Simulation summary

When NbPt [Pmma] is calculated with PBEsol+DMFT, the Sommerfeld coefficient γ is 4.242 mJ/(mol K²).
We ran r2SCAN on Gd2 O11 Ti4 [No. 15] and found that its constant-volume heat capacity at 50 K is 44 J/(mol K), its constant-volume heat capacity at 100 K is 124 J/(mol K), its constant-volume heat capacity at 200 K is 248 J/(mol K), its constant-volume heat capacity at 298 K is 318 J/(mol K), its constant-volume heat capacity at 600 K is 391 J/(mol K) and its constant-volume heat capacity at 1000 K is 411 J/(mol K).
We ran r2SCAN on La2PtZn [P21/m] and found that its convex hull distance ΔE_hull is 24 meV atom⁻¹, its cohesive energy of the solid is 4.54 eV atom⁻¹, its D(E_F) is 0.69 per eV per atom, its γ_band is 6.56 mJ/(mol K²), its crystallographic density D_x is 8.47 g/cm³ and its formation energy with SOC is -0.782 eV atom⁻¹.
When ZrNbN2 [Pmma] is calculated with PBEsol+DMFT, the Sommerfeld coefficient γ is 4.112 mJ/(mol K²).
We ran r2SCAN on MnCoB [Pnma] and found that its convex hull distance ΔE_hull is 56 meV atom⁻¹, its cohesive energy of the solid is 5.04 eV atom⁻¹, its D(E_F) is 0.48 per eV per atom, its γ_band is 3.39 mJ/(mol K²) and its crystallographic density D_x is 7.24 g/cm³.
We ran r2SCAN on C2 O1 Ti6 [No. 136] and found that its convex hull distance ΔE_hull is 4 meV atom⁻¹, its cohesive energy of the solid is 6.31 eV atom⁻¹, its D(E_F) is 0.50 per eV per atom, its γ_band is 10.62 mJ/(mol K²) and its crystallographic density D_x is 4.73 g/cm³.
When Au1 Ba2 N1 Ni1 [No. 123] is calculated with r2SCAN, the convex hull distance ΔE_hull is 32 meV atom⁻¹, the cohesive energy of the solid is 4.02 eV atom⁻¹, the D(E_F) is 0.44 per eV per atom, the γ_band is 5.25 mJ/(mol K²), the crystallographic density D_x is 7.64 g/cm³ and the formation energy with SOC is -0.628 eV atom⁻¹.
We ran r2SCAN on Cu₁₀Sn₃ with 2 of 20 Cu atoms replaced by Pt and found that its volume change relative to the constituent elements is -8.26 %, its energy of formation ΔE_f is -0.0730 eV/atom and its energy with respect to the most stable combination of other phases is 0.056 eV/atom.
We ran PBEsol+DMFT on Hf2 Ir1 Rh1 [No. 225] and found that its Sommerfeld coefficient γ is 8.284 mJ/(mol K²).
When RbMnAs [P4/nmm] is calculated with r2SCAN+rVV10, the phonon entropy at 50 K is 16.2 J/(mol K), the phonon entropy at 100 K is 46.5 J/(mol K), the phonon entropy at 200 K is 90.6 J/(mol K), the phonon entropy at 298 K is 118.8 J/(mol K), the phonon entropy at 600 K is 170.1 J/(mol K) and the phonon entropy at 1000 K is 207.9 J/(mol K).
We ran r2SCAN on CrCoP [Pnma] and found that its convex hull distance ΔE_hull is 0.0 meV atom⁻¹, its cohesive energy of the solid is 4.42 eV atom⁻¹, its D(E_F) is 0.49 per eV per atom, its γ_band is 3.48 mJ/(mol K²) and its crystallographic density D_x is 6.84 g/cm³.
We ran PBEsol+DMFT on Pd1 Pt7 [No. 225] and found that its Sommerfeld coefficient γ is 33.136 mJ/(mol K²).
When Cl7 Cr1 Cs3 [No. 14] is calculated with r2SCAN+U+rVV10, the convex hull distance ΔE_hull is 71 meV atom⁻¹, the D(E_F) is 0.53 per eV per atom, the γ_band is 13.6 mJ/(mol K²) and the crystallographic density D_x is 3.44 g/cm³.
We ran PBEsol+DMFT on As1 Cu1 Se4 [No. 12] (applied [100]–[010] shear of +5.4%) and found that its Sommerfeld coefficient γ is 7.494 mJ/(mol K²).
We ran r2SCAN on Ca3 Ge2 In3 Ni1 [No. 189] and found that its convex hull distance ΔE_hull is 48 meV atom⁻¹, its cohesive energy of the solid is 3.45 eV atom⁻¹, its D(E_F) is 0.25 per eV per atom, its γ_band is 5.31 mJ/(mol K²) and its crystallographic density D_x is 5.52 g/cm³.
We ran r2SCAN+rVV10 on Bi1 Ni1 Zr1 [No. 51] and found that its convex hull distance ΔE_hull is 54 meV atom⁻¹, its cohesive energy of the solid is 4.89 eV atom⁻¹, its D(E_F) is 0.53 per eV per atom, its γ_band is 3.75 mJ/(mol K²), its crystallographic density D_x is 8.99 g/cm³ and its formation energy with SOC is -0.403 eV atom⁻¹.
When Ce1 H1 Pt1 [No. 63] is calculated with r2SCAN, the convex hull distance ΔE_hull is 41 meV atom⁻¹, the cohesive energy of the solid is 4.90 eV atom⁻¹, the D(E_F) is 0.73 per eV per atom, the γ_band is 5.13 mJ/(mol K²), the crystallographic density D_x is 11.12 g/cm³ and the formation energy with SOC is -0.870 eV atom⁻¹.
When C1 In2 N1 V4 (10-10) [No. 164] (thickness t = 7.8 Å) is calculated with PBEsol+DMFT, the Sommerfeld coefficient γ is 31.376 mJ/(mol K²).
When Sr2CuO3 [Immm] (-1.5% biaxial strain in the (100) plane) is calculated with PBEsol+DMFT, the Sommerfeld coefficient γ is 2.658 mJ/(mol K²).
We ran PBEsol+DMFT on infinite-layer LaNiO₂ (biaxially strained by -0.8% in the (001) plane) and found that its Sommerfeld coefficient γ is 20.980 mJ/(mol K²).
When Mg3 N3 W1 [No. 63] is calculated with r2SCAN, the constant-volume heat capacity at 50 K is 13.3 J/(mol K), the constant-volume heat capacity at 100 K is 44.1 J/(mol K), the constant-volume heat capacity at 200 K is 100.8 J/(mol K), the constant-volume heat capacity at 298 K is 131.6 J/(mol K), the constant-volume heat capacity at 600 K is 161.0 J/(mol K) and the constant-volume heat capacity at 1000 K is 169.4 J/(mol K).
We ran PBEsol+DMFT on Ti2AlC MAX phase [P63/mmc] and found that its Sommerfeld coefficient γ is 3.384 mJ/(mol K²). When Ti2AlC (P63/mmc) is measured, the Sommerfeld coefficient is 4.6 mJ/(mol K²) (MAX phase, low-temperature heat capacity).
We ran r2SCAN+rVV10 on I3 Nb1 O1 [No. 5] and found that its phonon entropy at 50 K is 40.5 J/(mol K), its phonon entropy at 100 K is 89.0 J/(mol K), its phonon entropy at 200 K is 156.0 J/(mol K), its phonon entropy at 298 K is 200.0 J/(mol K), its phonon entropy at 600 K is 283.0 J/(mol K) and its phonon entropy at 1000 K is 345.5 J/(mol K).
We ran PBEsol+DMFT on Fe1 P2 S4 [No. 12] and found that its Sommerfeld coefficient γ is 9.632 mJ/(mol K²).
We ran r2SCAN on SrTe3O8 [P42/m] and found that its phonon entropy at 50 K is 22 J/(mol K), its phonon entropy at 100 K is 68 J/(mol K), its phonon entropy at 200 K is 164 J/(mol K), its phonon entropy at 298 K is 247 J/(mol K), its phonon entropy at 600 K is 428 J/(mol K) and its phonon entropy at 1000 K is 574 J/(mol K).
When perovskite LaTmO₃ is calculated with r2SCAN, harmonic, the band-edge frequency ratio f_upper/f_lower of the first phononic bandgap calculated with r2SCAN (1 if no gap exists) is 1.11, the r2SCAN-calculated energy of zero-point motion is 51.2 meV atom⁻¹ and the r2SCAN vibrational entropy at 298 K is 126.5 J/(mol K).
We ran r2SCAN on Mg2 Ni9 Y1 [No. 166] and found that its convex hull distance ΔE_hull is 0.0 meV atom⁻¹, its cohesive energy of the solid is 4.35 eV atom⁻¹, its D(E_F) is 0.66 per eV per atom, its γ_band is 18.8 mJ/(mol K²) and its crystallographic density D_x is 7.08 g/cm³.
We ran Eliashberg theory (on r2SCAN's linear response, with PBEsol's spin-orbit correction) on PtTe [R-3m] and found that its linear specific heat coefficient γ_el (r2SCAN, incl. any SOC correction) is 3.03 mJ/(mol K²), its anisotropic Migdal–Eliashberg critical temperature T_c (r²SCAN, SOC-corrected where applicable) is 0.3 K, its λ is 0.42, its superconducting transition temperature from isotropic Eliashberg theory is 0.2 K, its clean-limit London penetration depth (r2SCAN, with any spin-orbit correction) is 43 nm and its coherence length ξ of the defect-free superconductor from r2SCAN, with any correction for spin-orbit interaction is 3083 nm. Experiment gives PtTe (R-3m) a Sommerfeld coefficient of 3 mJ/(mol K²) (from 0.63 to 2.3 K, from the heat capacity, on a single crystal) and a superconducting temperature of 0.57 K (by resistivity, susceptibility and heat capacity, on single crystals).
We ran r2SCAN on Au3 Pt1 [No. 187] and found that its convex hull distance ΔE_hull is 26 meV atom⁻¹, its cohesive energy of the solid is 3.96 eV atom⁻¹, its D(E_F) is 0.37 per eV per atom, its γ_band is 3.52 mJ/(mol K²), its crystallographic density D_x is 19.27 g/cm³ and its formation energy with SOC is 0.023 eV atom⁻¹.
When fcc Pd is calculated with r2SCAN, the equilibrium volume at 300 K is 15.15 Å^3/atom, the mass density at 300 K is 11.66 g/cm³, the static-lattice bulk modulus is 181 GPa, the B(0 K) is 178 GPa, the B(300 K) is 171 GPa and the constant-pressure heat capacity at 300 K is 25.6 J/(mol K). As measured, it has a volume of 14.75 Å³/atom (diffraction), a density of 11.995 g/cm³ (293 K, X-ray), a bulk modulus of 181 GPa and a heat capacity of 26 J/(mol K) (fcc, 298 K).
We ran PBEsol+DMFT on Co3Ga [Immm] and found that its Sommerfeld coefficient γ is 124.68 mJ/(mol K²).
We ran r2SCAN+rVV10 on Ba1 Cu1 La1 Te3 [No. 11] and found that its phonon entropy at 50 K is 57.6 J/(mol K), its phonon entropy at 100 K is 132.6 J/(mol K), its phonon entropy at 200 K is 227.4 J/(mol K), its phonon entropy at 298 K is 285.0 J/(mol K), its phonon entropy at 600 K is 388.8 J/(mol K) and its phonon entropy at 1000 K is 465.0 J/(mol K).